First-principles data

## NOBrF4 [#108], 3 GPa
r2SCAN+D4 results
volume: 13.2 Å³/atom

## Ni12MgSi3 [#123]
BEEF-vdW results
volume: 11.2 Å³/atom

## LiAgBi2Se4 [#10]
PET-OMat-S (machine-learned potential) results
volume: 25.0 Å³/atom

## HfZr3Ge4Sb4 [I4mm]
PET-OMAD-S (machine-learned potential) results
volume: 20.5 Å³/atom

## Tl3Pm2AcTe6 [#12]
r2SCAN+rVV10 results
volume: 36.9 Å³/atom

## Ba3Se [R-3m]
r2SCAN+rVV10 results
volume: 53.0 Å³/atom

## C16H28CuN2O2 [#15]
r2SCAN+D3(BJ) results
remark: doubtful: the cell isn't fully relaxed
volume: 8.6 Å³/atom
experiment: volume = 9.14 Å³/atom (173 K, diffraction)

## Cs16Pb4Hf3O12 [#218]
HSE06 results
volume: 30.9 Å³/atom

## BaMoSe4 [#88]
r2SCAN results
volume: 32.5 Å³/atom

## Ga4SnSb2Se [#121]
PBEsol results
volume: 27.6 Å³/atom

## CaSnF6 [#225], 4 GPa
LDA results
volume: 17.1 Å³/atom

## CuVO4 [Pbcn]
r2SCAN+U results
volume: 11.6 Å³/atom

## Ti2Mo6Al [#12]
r2SCAN results
volume: 15.6 Å³/atom

## Fe5B2P [I4/mcm]
r2SCAN results
volume: 9.7 Å³/atom
experiment: volume = 9.70 Å³/atom (diffraction)

## ordered MgScMo0.5W0.5O4 [#12], 5 GPa
PET-OMat-S (machine-learned potential) results
remark: not the ground state; doubtful: it relaxed to a cell whose proportions differ from the given one's by over 8%
volume: 12.1 Å³/atom

## MgV2S4 [#12]
HISS results
remark: doubtful: a missing or small moment may come from starting with too little spin, or none
volume: 16.4 Å³/atom

## LiSc2BiO6 [R3], at 8 GPa
HSE06 results
volume: 11.4 Å³/atom

## NiTe2 [P63/mmc]
LDA results
volume: 22.6 Å³/atom
experiment: NiTe2 (P-3m1): volume = 22.94 Å³/atom (diffraction)

## Al3NPAs [P3m1], at 16 GPa
HSE06 results
volume: 15.4 Å³/atom

## bismuth sulfide iodide [#12]
HSE06+D3(BJ) results
volume: 29.0 Å³/atom
experiment: BiSI (Pnma): volume = 29.62 Å³/atom (diffraction)

## Ag2(PF6)F2 [#164]
r2SCAN results
volume: 13.9 Å³/atom

## CdBeTe2 [#33]
HSE06+D3 results
volume: 26.6 Å³/atom

## ilmenite-type calcium tin oxide
AM05 results
volume: 13.7 Å³/atom
experiment: volume = 13.29 Å³/atom (diffraction)

## CaBiN [#59]
PET-OMAD-S (machine-learned potential) results
volume: 20.9 Å³/atom